Calculated properties

r²SCAN+rVV10 gives trigonal Se (P3121) an elastic constant (C11) of 22.8 GPa, an elastic constant (C12) of 7.9 GPa, an elastic constant (C13) of 21.2 GPa, an elastic constant (C33) of 90.3 GPa, an elastic constant (C44) of 23.0 GPa and an elastic constant (C14) of 8.8 GPa. In the lab, it shows a C11 of 19.8 GPa (single crystal), a C12 of 6.6 GPa (single crystal), a C13 of 26.2 GPa (hexagonal, single crystal, 300 K), a C33 of 74.1 GPa (hexagonal, single crystal, 300 K) and a C44 of 18.3 GPa (single crystal).
r²SCAN+rVV10 gives Sb(TeO3)Cl (Pnma) an elastic constant (C44) of 3.6 GPa, an elastic constant (C55) of 29.8 GPa and an elastic constant (C66) of 11.6 GPa.
r²SCAN predicts that Hf2Pt9Al (P4/mmm) has an elastic constant (C11) of 345 GPa, an elastic constant (C12) of 201 GPa, an elastic constant (C13) of 200 GPa, an elastic constant (C33) of 344 GPa, an elastic constant (C44) of 130 GPa and an elastic constant (C66) of 130 GPa.
r²SCAN+U predicts that Y3CoO6 (Cmc21) has an elastic constant (C11) of 249 GPa, an elastic constant (C12) of 74.4 GPa, an elastic constant (C13) of 91.0 GPa, an elastic constant (C22) of 233 GPa, an elastic constant (C23) of 84.7 GPa and an elastic constant (C33) of 312 GPa.
r²SCAN+rVV10 gives C6H7N3 (P21/c) an elastic constant (C44) of 3.2 GPa, an elastic constant (C55) of 9.0 GPa, an elastic constant (C66) of 1.2 GPa, an elastic constant (C15) of 1.8 GPa, an elastic constant (C25) of -1.3 GPa and an elastic constant (C35) of 7.5 GPa.
r²SCAN gives Sr2BiZnO5 (Cmc21) an elastic constant (C11) of 222 GPa, an elastic constant (C12) of 65.5 GPa, an elastic constant (C13) of 60.3 GPa, an elastic constant (C22) of 190 GPa, an elastic constant (C23) of 78.4 GPa and an elastic constant (C33) of 117 GPa.
r²SCAN gives Au4In (C2/m) an elastic constant (C11) of 150 GPa, an elastic constant (C12) of 126 GPa, an elastic constant (C13) of 122 GPa, an elastic constant (C22) of 149 GPa, an elastic constant (C23) of 126 GPa and an elastic constant (C33) of 146 GPa.
r²SCAN+rVV10 predicts that BaCuSiTe3 (Pc) has an elastic constant (C11) of 57.6 GPa, an elastic constant (C12) of 18.9 GPa, an elastic constant (C13) of 15.5 GPa, an elastic constant (C22) of 38.6 GPa, an elastic constant (C23) of 22.2 GPa and an elastic constant (C33) of 39.3 GPa.